Q: What does HSE06 hybrid DFT give for monoclinic Cd₂HgSe₃ [Cc]?
A: The calculated least direct gap is 0.93 eV and the calculated band gap with spin-orbit coupling is 0.81 eV.

Task: estimate the r2SCAN+rVV10 result for monoclinic C₁₂H₇CuN₆O₂ [P2₁].
Answer: calculated least direct gap 1.57 eV

Task: estimate the r2SCAN meta-GGA result for KTl2PdF6 [P21/c].
Answer: calculated least direct gap 1.31 eV and calculated band gap with spin-orbit coupling 1.23 eV

Q: What does HSE06 hybrid DFT give for LiAgPuCl6 [P-31c]?
A: The calculated least direct gap is 1.99 eV.

Q: What does HSE06 hybrid DFT give for cubic Cu₇LaO₁₂ [Im3̄]?
A: The calculated least direct gap is 1.94 eV.

Task: estimate the DFT (PBEsol) result for monoclinic Ga₂O₄Sr [P2₁/c].
Answer: calculated least direct gap 3.16 eV

Q: What does SCAN give for CsNO3 [P31]?
A: The calculated least direct gap is 3.98 eV.

Task: estimate the r2SCAN meta-GGA result for tetragonal Ge₂O₇Y₂.
Answer: calculated least direct gap 4.69 eV

Task: estimate the HSE06 hybrid DFT result for monoclinic Ge₂MoO₇ [C2].
Answer: calculated least direct gap 3.86 eV

Task: estimate the r2SCAN+rVV10 result for triclinic AmH₆O₁₆S₄ [P1̄].
Answer: calculated least direct gap 1.12 eV and calculated band gap with spin-orbit coupling 0.49 eV

Task: estimate the HSE06 hybrid DFT result for monoclinic CeCs₃F₇ [Cm].
Answer: calculated least direct gap 5.14 eV, calculated band gap with spin-orbit coupling 4.97 eV and calculated least direct gap with spin-orbit coupling 4.97 eV

Task: estimate the r2SCAN+rVV10 result for monoclinic LaSe₆Tl₃Tm₂ [C2/m] (remark: 4f levels left out).
Answer: calculated least direct gap 1.85 eV, calculated band gap with spin-orbit coupling 1.45 eV and calculated least direct gap with spin-orbit coupling 1.71 eV

Task: estimate the GW (G₀W₀@HSE06) result for O₂V(M).
Answer: calculated least direct gap 1.95 eV, calculated band gap with spin-orbit coupling 1.72 eV, distance between the two spins' valence tops 0.80 eV, distance between the two spins' conduction bottoms 0.72 eV, quasiparticle weight at valence top 0.73 and quasiparticle weight at conduction bottom 0.74
Experimentally, VO2 (P21/c) has a band gap of 0.7 eV (monoclinic, low-temperature semiconducting phase).

Task: estimate the HSE06 hybrid DFT result for Hf2GeO5 [P21/c].
Answer: calculated least direct gap 3.58 eV, calculated band gap with spin-orbit coupling 3.57 eV, density 8.29 g/cm³ and energy above competing phases 57 meV/atom

Q: What does GW (G₀W₀@r2SCAN) give for trigonal O₂Pr₂S [P3̄m1] (remark: 4f levels left out)?
A: The calculated least direct gap is 5.02 eV, the quasiparticle weight at valence top is 0.78 and the quasiparticle weight at conduction bottom is 0.83.

Task: estimate the HSE06 hybrid DFT result for cubic Cd₃ClNa₄O₁₂V₃ [P4̄3n].
Answer: calculated least direct gap 5.00 eV

Task: estimate the HSE06 hybrid DFT result for monoclinic C₆H₄SBr₂ [P2₁/c].
Answer: calculated least direct gap 4.21 eV and calculated band gap with spin-orbit coupling 3.96 eV

Task: estimate the HSE06 hybrid DFT result for monoclinic CuLi₅O₈P₂ [Pm].
Answer: calculated least direct gap 4.57 eV and calculated band gap with spin-orbit coupling 4.15 eV

Task: estimate the DD-RSH-CAM with spin-orbit coupling result for cubic Cu₃LiS₄Ti [P4̄3m] (at the r²SCAN equilibrium geometry).
Answer: calculated least direct gap 3.74 eV

Q: What does HSE06 hybrid DFT give for Tl3In2Br5 [C2/m]?
A: The calculated least direct gap is 2.12 eV, the calculated band gap with spin-orbit coupling is 1.97 eV and the calculated least direct gap with spin-orbit coupling is 1.97 eV.

Task: estimate the HSE06 hybrid DFT result for trigonal AtO₆RhSr [P312].
Answer: calculated least direct gap 1.66 eV, calculated band gap with spin-orbit coupling 1.47 eV and calculated least direct gap with spin-orbit coupling 1.59 eV

Q: What does DFT-LDA give for CsErZnSe3 [Cmcm] (remark: 4f levels left out)?
A: The calculated least direct gap is 1.99 eV.
When it is measured, the optical gap is 2.56 eV (for the face normal to the 10.9 Å axis, at an unstated temperature, by optical absorption, on a single crystal).

Task: estimate the HSE06 hybrid DFT result for cubic Br₆Fr₂KSc [Fm3̄m].
Answer: calculated least direct gap 4.71 eV, calculated band gap with spin-orbit coupling 4.59 eV and calculated least direct gap with spin-orbit coupling 4.62 eV

Q: What does HSE06 hybrid DFT give for orthorhombic B₂C₂Mg [Pbcn]?
A: The calculated least direct gap is 1.80 eV.